First-principles data

rhombohedral GeTe was studied in DFT (PBEsol), where its C33 equals 56.54 GPa, its C44 equals 41.00 GPa, its VRH Poisson's ratio equals 0.197, its longitudinal wave speed cL in a polycrystal equals 3.731 km s⁻¹, its polycrystalline shear wave velocity equals 2.293 km s⁻¹ and its Debye temperature ΘD from the average sound velocity equals 253.8 K. In experiments on it, the Poisson's ratio is 0.25 (rhombohedral, ceramic, 300 K, derived from ultrasonic sound velocities), the longitudinal speed of sound is 2.98 km/s (polycrystal, 300 K, resonant ultrasound), the transverse speed of sound is 1.8 km/s (polycrystal, resonant ultrasound spectroscopy) and the Debye temperature is 205 K (trigonal, distorted NaCl, calorimetric, 3-D Debye fit to heat capacity, 50 K to room temperature).